Computed values

## BiK2Li [P63/mmc], temperature: 600
PET-OMat, anharmonic (SCPH), on a structure that the potential relaxed and DFT didn't results
SCPH vibrational entropy S_vib at 600 K (MLIP): 249.6 J/(mol K)
minimum T with no imaginary phonon modes (SCPH + MLIP): 0.0 K
degree of anharmonicity σ at 600 K from SCPH with a machine-learning interatomic potential, neglecting zero-point vibrations: 0.47

## H3PdSr [Pm-3m], at: R
r2SCAN, harmonic, at constant volume results
isochoric heat capacity at 298 K from r2SCAN harmonic lattice dynamics: 72.0 J/(mol K)

## MgBe4S5 [I-4]
r2SCAN, quasi-harmonic to first order, at constant pressure, with the electrons' part, if any results
Cp(300 K) from r2SCAN: 193 J/(mol K)

## NbW3 [Fm-3m]
DFT (PBEsol) results
αV/3 (300 K): 4.500 ×10⁻⁶ K⁻¹
average Grüneisen parameter at 300 K: 1.595
isobaric heat capacity at 300 K: 95.48 J/(mol K)
entropy at 298.15 K: 125.20 J/(mol K)

## ilmenite-type magnesium metagermanate (MgGeO3) [R-3]
DFT (PBEsol) results
lowest zone-centre optic mode frequency (negative when imaginary): 197.3 cm^-1
αV/3 (300 K): 7.490 ×10⁻⁶ K⁻¹
basal-plane linear expansion coefficient α⊥ at 300 K: 6.678 ×10⁻⁶ K⁻¹
linear expansion coefficient α∥c at 300 K: 9.114 ×10⁻⁶ K⁻¹
average Grüneisen parameter at 300 K: 1.299
isobaric heat capacity at 300 K: 90.30 J/(mol K)
observed: linear thermal expansion coefficient = 7.77 10⁻⁶/K (333 K, X-ray powder diffraction), linear thermal expansion coefficient = 6.84 10⁻⁶/K (in the basal plane, 315 K, X-ray powder diffraction)

## ordered BeTe0.5Se0.5 [P-4m2]
DFT (PBEsol) results
αV/3 (300 K): 7.360 ×10⁻⁶ K⁻¹
average Grüneisen parameter at 300 K: 0.875
isobaric heat capacity at 300 K: 40.68 J/(mol K)
entropy at 298.15 K: 48.40 J/(mol K)

## ordered ScIn0.5Al0.5 [Fm-3m]
PET-OMat, harmonic, on a structure that the potential relaxed and DFT didn't results
upper edge divided by lower edge of the lowest-frequency gap in the phonon spectrum computed with a machine-learning force field (1 without a gap): 1.06
EZP (ML potential): 31.0 meV atom⁻¹
S_vib (298 K, MLIP): 69.0 J/(mol K)

## Rb2KYF6 [P21/c]
PET-MAD corrected by r2SCAN, by thermodynamic integration results
heat of fusion by a potential corrected by DFT: 90 kJ/mol
ΔV_fus/V (interatomic potential with DFT correction): 11.2 %
m.p.: 1027 K

## Mg2Te3Zn [I-4m2]
PET-OMAD-S (machine-learned potential) results
lowest zone-centre optic mode frequency (negative when imaginary): 43.44 cm^-1
αV/3 (300 K): 6.069 ×10⁻⁶ K⁻¹
average Grüneisen parameter at 300 K: 0.561
isobaric heat capacity at 300 K: 142.44 J/(mol K)
entropy at 298.15 K: 238.56 J/(mol K)

## Co2KSe2 [I4/mmm], double counting: fixed, kelvin: 600
PBEsol+DMFT at 600 K with a fixed double counting results
magnetic-ion contribution to the states at the poorer edge of the DMFT gap (0 if there is no gap or a wide band sets it): 0.0 %
electronic heat capacity coefficient by DMFT: 92.5 mJ/(mol K²)

## AlBP2 [P-4m2]
PET-OMAD-S (machine-learned potential) results
lowest zone-centre optic mode frequency (negative when imaginary): 168.3 cm^-1
αV/3 (300 K): 4.025 ×10⁻⁶ K⁻¹
basal-plane linear expansion coefficient α⊥ at 300 K: 8.089 ×10⁻⁶ K⁻¹
linear expansion coefficient α∥c at 300 K: -4.103 ×10⁻⁶ K⁻¹
average Grüneisen parameter at 300 K: 0.675
isobaric heat capacity at 300 K: 74.80 J/(mol K)

## AuLi3Na2S3 [C2/m], element: Au
r2SCAN, harmonic, at constant volume results
isochoric heat capacity at 298 K from r2SCAN harmonic lattice dynamics: 201.6 J/(mol K)

## ordered Ga0.5Al0.5Sb [P-4m2]
DFT (PBEsol) results
lowest zone-centre optic mode frequency (negative when imaginary): 56.22 cm^-1
αV/3 (300 K): 5.076 ×10⁻⁶ K⁻¹
average Grüneisen parameter at 300 K: 0.602
isobaric heat capacity at 300 K: 46.70 J/(mol K)
entropy at 298.15 K: 72.18 J/(mol K)

## KTaS3 [Cc], element: K
PBEsol, harmonic results
edge ratio ν_high/ν_low of the lowest-frequency vibrational band gap calculated with PBEsol (1 if no gap opens): 1.04
ZPE (PBEsol): 33.7 meV atom⁻¹
S_vib (298 K, PBEsol): 185.5 J/(mol K)
average K vibrational frequency (PBEsol): 82 cm^-1
K-sublattice mean force constant with the PBEsol functional: 17 N/m
K RMS thermal displacement per Cartesian direction at 0 K from PBEsol: 0.0776 Å

## MgZr [Pm-3m]
PET-OMAD, quasi-harmonic to first order, at constant pressure, on a structure that the potential relaxed and DFT didn't results
constant-pressure heat capacity at 300 K from a machine-learning potential: 47.4 J/(mol K)

## AuPdSn [I4/mmm]
PET-OMAD-S (machine-learned potential) results
lowest zone-centre optic mode frequency (negative when imaginary): 53.79 cm^-1
αV/3 (300 K): 16.54 ×10⁻⁶ K⁻¹
average Grüneisen parameter at 300 K: 2.627
isobaric heat capacity at 300 K: 75.99 J/(mol K)
entropy at 298.15 K: 135.69 J/(mol K)